Simulation summary

Q: What does r²SCAN give for Cd2RuF8 [C2/m]?
A: The formation energy is -2.2 eV/atom.

Q: What does HSE06 give for C18H15Cl3N2Zn [P-1]?
A: The theoretical band gap is 3.2 eV.

Task: estimate the HSE06 result for half-Heusler DyNiSb (remark: 4f levels left out).
Answer: theoretical least direct gap 1.54 eV, theoretical band gap with spin-orbit coupling 0.43 eV and theoretical least direct gap with spin-orbit coupling 1.46 eV
Experiment gives it a band gap of 0.13 eV (quoted experiment).

Q: What does LDA give for Ir5CoNi2 [I4/mmm] (remark: doubtful: it includes the strain energy of another functional's geometry)?
A: The formation energy is 0.1 eV/atom.

Task: estimate the AM05 result for NiRhAl2 [P4/mmm].
Answer: lowest optical phonon at the zone centre (negative if imaginary) 127.3 cm⁻¹

Q: What does r2SCAN+rVV10 with HSE06 band edges give for B1 MgO(100) contacted by orthorhombic PtSi(100) (remark: this method failed a lab check: a barrier's change between two metals on one substrate)?
A: The electron barrier is 2.53 eV and the hole barrier is 4.16 eV.

Q: What does r²SCAN give for CaPb3 deposited on c-BN(110)?
A: The interface energy is 2.88 J/m².

Q: What does PBEsol give for Nb6Cr2Sn [Imm2] (+3% biaxial strain in the (001) plane)?
A: The density of states within about 0.2 eV of the Fermi level is 1.090 states/eV per atom, the energy relative to the unstrained cell is 22.91 meV/atom and the mean in-plane stress, positive in tension is 7.432 GPa.

Task: estimate the r2SCAN+rVV10 result for BiAs3 [R-3m].
Answer: plasma frequency 2.05 eV, rms Fermi velocity 5.85 ×10⁵ m/s, resistivity times mean free path 73.0 ×10⁻¹⁶ Ω m², lowest plasma frequency 2.03 eV, highest plasma frequency 2.09 eV and resistivity times mean free path along best axis 71.1 ×10⁻¹⁶ Ω m²

Task: estimate the r²SCAN result for Sc3VO6 [R-3].
Answer: density 4.08 g/cm³, energy above competing phases 9 meV/atom and cohesive energy 6.91 eV/atom

Q: What does r²SCAN give for Co4Ni4Zn [I4/mmm]?
A: The density is 9.06 g/cm³, the energy above competing phases is 76 meV/atom, the cohesive energy is 4.33 eV/atom and the states at Fermi level is 0.82 per eV per atom.

Task: estimate the r2SCAN with spin–orbit coupling result for ordered BaTe0.5Se0.5 [R-3m].
Answer: undoped Seebeck coefficient with scattering by density of states (900 K) -481 μV/K